Calculated properties

crystal  space group  observed  theory  result
RuAl3  P63/mmc, hexagonal  -  PBEsol+DMFT  electronic heat capacity coefficient γ 2.432 mJ/(mol K²)
MnP-type palladium monogermanide (PdGe)  Pnma, orthorhombic  volume 15.75 Å³/atom (diffraction)  r2SCAN meta-GGA  volume at 300 K 16.33 Å³/atom; density at 300 K 9.10 g/cm³; static bulk modulus 136 GPa; bulk modulus at 0 K 133 GPa; bulk modulus at 300 K 128 GPa; heat capacity at constant pressure at 300 K 49.2 J/(mol K)